Calculated properties

According to DFT (r2SCAN), orthorhombic Ti₃PtO (Cmcm, no. 63) has a magnetization M of 0.00 μB per atom. At the r2SCAN+U level, Cs3NpCl8 (Cc) shows a magnetization M of 0.17 μB per atom. At the DFT (r2SCAN) level, Ca6IrZn (Amm2) shows a magnetization M of 0.04 μB per atom. At the DFT (r2SCAN) level, tetragonal Fe₂RhIr (P4/mmm, no. 123) shows a magnetization M of 0.00 μB per atom. At the DFT (LDA) level, orthorhombic BaNiGe (Pnma, no. 62) shows a magnetization M of 0.00 μB per atom. According to r2SCANh, orthorhombic Mg₁₁Zn₂₄BeO₃₆ (Fmm2, no. 42) has a magnetization M of 0.00 μB per atom. According to vdW-DF-C09, trigonal Cu₃Rh₂Pt (P3m1, no. 156) (in the Ru₃Rh₂Pt lattice) has a magnetization M of 0.00 μB per atom. At the DFT (r2SCAN) level, rhombohedral Zr₄C₃N (R-3m, no. 166) shows a magnetization M of 0.00 μB per atom. At the r2SCAN+rVV10 level, monoclinic LaYScTe₃ (P2₁/m, no. 11) shows a magnetization M of 0.23 μB per atom. At the DFT (r2SCAN) level, PdSnAs (P21/c) shows a magnetization M of 0.00 μB per atom. At the DFT (r2SCAN) level, cubic Mo₃Mn₃C (Fd-3m, no. 227) shows a magnetization M of 0.41 μB per atom. According to DFT-PBEsol, SrMnAs (P4/nmm) (at 4.5 GPa) has a magnetization M of 0.65 μB per atom. At the r2SCAN+rVV10 level, tetragonal ZrAsSe (P4/nmm, no. 129) shows a magnetization M of 0.00 μB per atom. Measurements on GdRh2 (Fd-3m) find a net moment of 2.33 μB/atom (roughly, by magnetic measurements). According to DFT (r2SCAN), cubic Laves phase GdRh₂ has a magnetization M of 2.34 μB per atom. At the r2SCANh level, cubic WSi₁₅C₁₆ (I-43m, no. 217) shows a magnetization M of 0.00 μB per atom. According to B1WC, orthorhombic Rb₂MnBr₄ (Fmmm, no. 69) has a magnetization M of 0.00 μB per atom. According to r2SCAN+rVV10, Sc2PtSn (P21/m) has a magnetization M of 0.00 μB per atom. At the hybrid DFT (HSE06) level, the (010) surface plane of double perovskite La₂NiPtO₆ (5.7 Å thick) shows a magnetization M of 0.20 μB per atom. According to DFT (r2SCAN), orthorhombic Li₄Ca(BO₃)₂ (Pnnm, no. 58) has a magnetization M of 0.00 μB per atom. According to DFT (r2SCAN), tetragonal Rb₃Cu₂F₆ (I4/mmm, no. 139) has a magnetization M of 0.09 μB per atom. At the DFT (r2SCAN) level, rhombohedral Ta₅B₁₂ (R-3m, no. 166) shows a magnetization M of 0.00 μB per atom. At the r2SCAN+rVV10 level, monoclinic U₃V₂O₁₁(SeO₄)₃ (C2, no. 5) shows a magnetization M of 0.00 μB per atom. At the r2SCAN+rVV10 level, monoclinic Rb₃Pu₂HfS₆ (C2/m, no. 12) shows a magnetization M of 0.92 μB per atom. At the DFT-PBEsol level, trigonal Cu₅Co₇ (P3m1, no. 156) (in the Rh₅Co₇ lattice) shows a magnetization M of 0.94 μB per atom.